Calculations on calcium incorporated on the praseodymium sublattice in monoclinic Pr2(HPO3)3·H2O (space group No. 14) (site 4e at 0.09 0.21 0.46, in equilibrium with the phases into which the crystal would decompose) with r2SCAN with HSE06 band edges (remark: further charges may be stable) yield a formation energy in the 0 charge state with the Fermi level at the valence band maximum of 2.40 eV and a formation energy in the -1 charge state with the Fermi level at the valence band maximum of 4.17 eV. With r²SCAN, we obtain for monoclinic Ag3GeF7 (space group No. 8) a shear modulus G of 8.1 GPa, an elastic modulus of 22.8 GPa, a Poisson's ratio σ of 0.42, a calculated density of 5.73 g/cm^3, a K of 40.9 GPa and a Ranganathan–Ostoja-Starzewski anisotropy index of 5.6. Calculations on rhombohedral Mo3Zr3SiC5 (space group No. 160) with PBEsol with the coupling to phonons yield a linear specific heat coefficient of 12.65 mJ/(mol K²). With r²SCAN, we obtain for La2FeN2 (space group I4/mmm) a net spin moment of 0.0 μB per atom. Calculations on melt-quenched amorphous Al21.6P10.1B4.3O64 with r2SCAN with HSE06's shift (remark: a learned potential made the glass) yield a calculated Tauc gap of 6.862 eV and a n (λ = 633 nm) of 1.568. With r²SCAN, we obtain for rhombohedral Bi3CaO6 (space group No. 148) a shear modulus G of 33.6 GPa, an elastic modulus of 89.0 GPa, a Poisson's ratio σ of 0.32, a calculated density of 7.90 g/cm^3, a K of 78.4 GPa and a Ranganathan–Ostoja-Starzewski anisotropy index of 0.79. With DD-RSH-CAM, we obtain for an oxygen vacancy in monoclinic Ga2BaGe2O8 (space group No. 14) (site 4e at 0.01 0.08 0.3) (remark: further charges may be stable) a (2+/0) CTL above the VBM of 4.05 eV and a (2+/0) CTL below the CBM of 3.76 eV. Calculations on Mg3AsN (space group R-3c) with r²SCAN yield a m*_DOS (electrons) of 0.75 m0, an effective density of states at the conduction band edge at room temperature of 1.6e+19 cm^-3, a gap to the next-higher conduction band of 0.00 eV, a hole effective mass of 0.59 m0, a valence band DOS mass of 0.64 m0 and a Nv at room temperature of 1.3e+19 cm^-3. With PBEsol+U, we obtain for orthorhombic VTiO4 (space group No. 26) a calculated bandgap of 1.0 eV. Calculations on CaCO3 (space group Cmcm) with an optimally tuned hybrid yield a calculated bandgap of 8.2 eV. Calculations on double perovskite Cs2NaFeCl6 (space group Fm-3m) (on the r2SCAN+U+rVV10 structure) with r2SCANh yield a calculated bandgap of 2.8 eV. When Cs2NaFeCl6 (Fm-3m) is measured, the optical gap is 2.1 eV (roughly, at room temperature, by optical absorption and photoluminescence, on a single crystal). Calculations on Ca2Si5N8 (space group Cc) with HSE yield a calculated Eg^dir of 4.89 eV, a calculated density of 3.07 g/cm^3 and a signed distance to the hull of all other phases (positive above) of -44 meV/atom. Calculations on tetragonal Pd3RuY4 (space group No. 123) with r²SCAN yield an electronic DOS at the Fermi energy of 0.43 per eV per atom. With r²SCAN, we obtain for a neutral oxygen vacancy in tetragonal Rh2CuO4 (space group No. 141) (O-rich) an E_f of 2.9 eV. Calculations on gallium incorporated on the cobalt sublattice in tetragonal Pt6CoMn (space group No. 123) (1 in 4) with r2SCAN+rVV10 (remark: not the ground state; doubtful) yield a net μ_spin per cell of 28.83 μ_B. Calculations on tetragonal CuLaCa (space group No. 107) with r2SCAN+rVV10 yield a ρλ along the worst axis of 20.5 ×10⁻¹⁶ Ω m² and a transport spin polarization Pt of -8 %. With r²SCAN, we obtain for monoclinic Rh3SrP2 (space group No. 12) a volume per atom of 16 Å^3/atom. Calculations on a silicon-on-sulfur antisite defect in monoclinic SiS2 (space group No. 14) (site 4e at 0.23 0.61 0.51) with DD-RSH-CAM (remark: further charges may be stable) yield a (4+/3+) CTL above the VBM of 0.64 eV, a (4+/3+) CTL below the CBM of 4.32 eV, a (3+/2+) CTL above the VBM of 0.64 eV, a (3+/2+) CTL below the CBM of 4.31 eV, a (2+/+) CTL above the VBM of 1.33 eV and a (2+/+) CTL below the CBM of 3.63 eV. With r2SCAN+rVV10 with HSE06 band edges, we obtain for sulfur incorporated on the oxygen sublattice in triclinic AuSeO3Cl (space group No. 2) (site 2i at 0.09 0.0 0.68, in equilibrium with the phases into which the crystal would decompose) a formation energy in the +2 charge state with the Fermi level at the valence band maximum of 3.97 eV, a formation energy in the +1 charge state with the Fermi level at the valence band maximum of 4.01 eV and a formation energy in the 0 charge state with the Fermi level at the valence band maximum of 4.59 eV. Calculations on monoclinic C12H8Cl2N2Pb (space group No. 15) with r2SCAN+rVV10 yield a single-crystal elastic constant C44 of 3.7 GPa, a single-crystal elastic constant C55 of 10.0 GPa, a single-crystal elastic constant C66 of 1.5 GPa, a single-crystal elastic constant C15 of 3.6 GPa, a single-crystal elastic constant C25 of 3.3 GPa and a single-crystal elastic constant C35 of 7.7 GPa. Calculations on melt-quenched amorphous La27.7Hf10.2O62 with r2SCAN+rVV10 (remark: a learned potential made the glass) yield a mass density (ρ) of 6.96 g/cm^3. With r2SCAN and r2SCAN+rVV10, we obtain for C4H6FO6Tb (space group C2/m) (remark: has imaginary modes) a high-frequency relative permittivity of 2.59, an optical index n of 1.61, a refractive index anisotropy (Δn) of 0.175, a normal-incidence reflectance below the band gap of 0.055, an electronic polarizability of 14.1 Å³ per formula unit and an ωLO,max of 3538 cm-1. With GGA-PBEsol, we obtain for tetragonal RuMo2Ti2 (space group No. 139) an elastic modulus C33 of 397.9 GPa, an elastic modulus C44 of 91.23 GPa, a direction-averaged Drude plasma frequency of 5.447 eV, an in-plane Drude plasma frequency of 6.163 eV, a direction-averaged resistivity scaling figure of merit (ρ0λ) of 10.60 10⁻¹⁶ Ω m² and a product of resistivity and electron mean free path in the ab plane of 8.258 10⁻¹⁶ Ω m². With r²SCAN, we obtain for MnPdRhS4 (space group Imma) a Pd–S nearest-neighbor distance of 2.33 angstrom, a Mn–S nearest-neighbor distance of 2.37 angstrom and a Rh–S nearest-neighbor distance of 2.37 angstrom. Calculations on P63/mmc Ru(10-10) covered by P63/mmc Ti2AlN(0001), fit 4 with r2SCAN+rVV10 yield a work of separation of 6.25 J/m², a minimum interfacial distance of 2.53 angstrom and a contact potential Vc of -0.0109 eV. Calculations on Sc3WB7 (space group Cmcm) with r²SCAN yield a heat of formation of -0.8 eV atom⁻¹. Calculations on mobile electrons in monoclinic GaCdAgTe3 (space group No. 8) with HSE06+SOC yield a Seebeck coefficient at 900 K and a carrier concentration of 1e+18 cm⁻³ of -366 μV/K, a Seebeck coefficient at 900 K and a carrier concentration of 1e+19 cm⁻³ of -256 μV/K and a Seebeck coefficient at 900 K and a carrier concentration of 1e+20 cm⁻³ of -160 μV/K. Calculations on monoclinic SnY6As2Te3 (space group No. 12) with r2SCAN+rVV10 yield a shear modulus G of 43.4 GPa, an elastic modulus of 108 GPa, a Poisson's ratio σ of 0.24, a calculated density of 5.92 g/cm^3, a K of 69.1 GPa and a Ranganathan–Ostoja-Starzewski anisotropy index of 1.0. With r2SCAN+rVV10, we obtain for the (111) surface of orthorhombic NiGe (space group Pnma) (no spin) a surface energy σ of 1.7 J/m². With GGA-PBEsol, we obtain for RbNa2LaI6 (space group R3) a lowest optical-branch frequency at the BZ center (negative for an imaginary mode) of 25.56 cm-1, a mean high-frequency relative permittivity of 3.530, a directionally averaged long-wavelength refractive index of 1.879 and an optical birefringence (extraordinary minus ordinary) of 0.006. With r2SCAN+U, we obtain for K3Mn2Br2F5 (space group I4/mmm) a ΔE to next VB (same spin) of 0.00 eV. With r2SCAN+rVV10, we obtain for Na2Sn3Cl8 (space group C2/m) a calculated lowest direct energy gap with spin–orbit effects of 2.96 eV.